How well do first-principles methods describe ilmenite-type MgSiO3?

Heat capacity at 300 K: expt.: 78 J/(mol K) (heat capacity, ilmenite, 300 K); 77 J/(mol K) (heat capacity, 300 K, smoothed fit to three published calorimetric data sets) | calculated: PET-OMAD-S (machine-learned potential) 81 J/(K mol MgSiO3); DFT (r2SCAN) 78.5 J/(K mol MgSiO3); DFT (PBEsol) 80.5 J/(K mol MgSiO3)
C11: expt.: 472 GPa (ilmenite structure, 298 K); 457 GPa (single crystal, Brillouin spectroscopy at room conditions) | calculated: DFT-LDA 461.8 GPa; PET-MAD-S 1.6+D3(BJ) (machine-learned potential) 460 GPa; PET-MAD-S 1.6 (machine-learned potential) 450.2 GPa; hybrid DFT (HSE06) 468 GPa; r2SCANh 478 GPa; BLYP 406 GPa; HSE06+D3 487 GPa; DFT (PBEsol) 438.4 GPa; vdW-DF-cx 431 GPa; DFT (r2SCAN) 465.1 GPa; PBE0 468 GPa; DFT (PBE) 416.6 GPa; LAK 472 GPa; optB86b-vdW 432 GPa
Transverse speed of sound: expt.: 5.89 km/s (ilmenite, 298 K, isotropic average from elastic moduli); 5.9 km/s (ilmenite, 298 K, VRH aggregate from single-crystal moduli); 5.84 km/s (Brillouin scattering) | calculated: DFT (PBE) 5.64 km/s; SevenNet-0 (machine-learned potential) 5.47 km/s; DFT-LDA 5.86 km/s; rigid-ion Morse (force field) 4.617 km/s; PET-MAD-S 1.6 (machine-learned potential) 5.922 km/s; PET-OMAD-S (machine-learned potential) 5.753 km/s; PET-MAD-S 1.6+D3(BJ) (machine-learned potential) 5.988 km/s; DFT (PBEsol) 5.773 km/s; DFT (r2SCAN) 5.94 km/s; PET-OMat-S (machine-learned potential) 5.674 km/s